Simulation summary

At the PBEsol level, VZr2N3 (I4/mmm) (remark: not the ground state) shows an E<sub>f</sub> of -1.62 eV/atom.
At the GW (G0W0@HSE06) level, Cs3MgH5 (I4/mcm) shows a calculated E<sub>gap</sub> of 5.22 eV.
At the PBEsol+DMFT at 600 K with a fixed double counting level, intermetallic Mn<sub>3</sub>Os (I4/mmm, no. 139) (double counting: fixed, kelvin: 600) shows a magnetic-ion character at the poorer band edge in DMFT, set to 0 if gapless or if a wide band determines the gap of 0.0 %.
According to PBE, intermetallic HfTiMo (P4<sub>1</sub>22, no. 91) has a compression modulus of 140 GPa.
According to r2SCAN, tantalum oxide phosphate (TaO(PO<sub>4</sub>)) (Imm2, no. 44) has a volume per atom of 11.8 Å^3/atom. When TaO(PO4) (P21/c) is measured, the volume is 14.08 Å³/atom (diffraction).
At the SCAN level, rock-salt sodium bromide (-0.5% (110) biaxial strain) shows a CBM effective mass of 0.33 m₀.
According to r2SCAN, delafossite copper scandium oxide (R-3m, no. 166) (remark: doubtful) has a m<sub>h</sub>* (harmonic average over directions) of 0.996 m₀.
According to AM05, CdSiO3 (R32) has an E<sub>f</sub> of -1.82 eV/atom. When CdSiO3 (phase not stated) is measured, the formation enthalpy is -284.5 kcal/mol, or -2.467 eV/atom (298 K).
According to HSE06, the cesium lutetium selenide CsLu<sub>5</sub>Se<sub>8</sub> (Immm, no. 71) has a calculated smallest direct gap of 2.42 eV.
At the GW (G0W0@PBEsol) level, cubic boron monophosphide (-4.5% (111) biaxial strain) shows a calculated smallest direct gap of 3.381 eV. As measured, BP (F-43m) has a smallest direct gap of 4.25 eV (film, photo- and electroreflectance).
At the PBE level, HfNb3C4 (Pm-3m) shows a compression modulus of 286 GPa.
At the SevenNet-l3i5+D3(BJ) (machine-learned potential) level, trigonal trimagnesium diantimonide shows a volume per atom of 25.5 Å^3/atom. When it is measured, the volume is 26.18 Å³/atom (diffraction).
According to PBE, HfZrSi<sub>2</sub>O<sub>8</sub> (I-4m2, no. 119) has a mixing enthalpy with respect to I41/amd HfSiO<sub>4</sub> and I41/amd ZrSiO<sub>4</sub> of 1.077 meV/atom.
According to PBE, intermetallic CaGa<sub>2</sub>Al<sub>2</sub> (I4/mmm, no. 139) has an E<sub>f</sub> of -0.34 eV/atom.
At the PET-OMAD-S (machine-learned potential) level, A15 trimolybdenum silicide (remark: without LO-TO splitting) shows a highest-frequency Γ mode without LO–TO splitting of 340 cm⁻¹.
According to PET-MAD-S 1.6 (machine-learned potential), defect chalcopyrite HgAl2Se4 (I-4) has a compression modulus of 38 GPa. Experiment gives it a bulk modulus of 66 GPa (defect chalcopyrite).
At the r2SCAN level, fergusonite lutetium orthoniobate (C2/c, no. 15) shows a high-frequency dielectric constant ε<sub>∞</sub> (r2SCAN) of 4.62.
According to r²SCAN+rVV10, La<sub>2</sub>TeI<sub>2</sub> (R-3m, no. 166) has a calculated E<sub>gap</sub> of 0.00 eV.
According to HSE06, SiC (P63/mmc) (at 2 GPa) has a calculated smallest direct gap of 1.310 eV. When SiC (cubic, F-43m) at ambient pressure is measured, the smallest direct gap is 6.0 eV (300 K).
At the r2SCAN level, Na<sub>3</sub>O(NO<sub>2</sub>) (Amm2, no. 38) (remark: without LO-TO splitting) shows a highest-frequency Γ mode without LO–TO splitting of 1330 cm⁻¹.
At the r2SCAN level, cubic perovskite thallium manganese trifluoride (+1.5% [001] uniaxial strain) (remark: doubtful) shows a CBM effective mass of 0.48 m₀.
According to r²SCAN+rVV10, a (0 0 1) slab of KSbS<sub>2</sub> (C2/c, no. 15) (11.9-Å-thick slab) has a surface ionization potential of 4.96 eV.
At the PW91 level, intermetallic AgAu<sub>2</sub> (I4/mcm, no. 140) (remark: doubtful: it includes the strain energy of another functional's geometry) shows an E<sub>f</sub> of 0.19 eV/atom.
At the PBEsol level, the (11-20) surface of InGaMgO4 (R3m) (5.0 Å film) shows a surface ionization potential of 5.82 eV.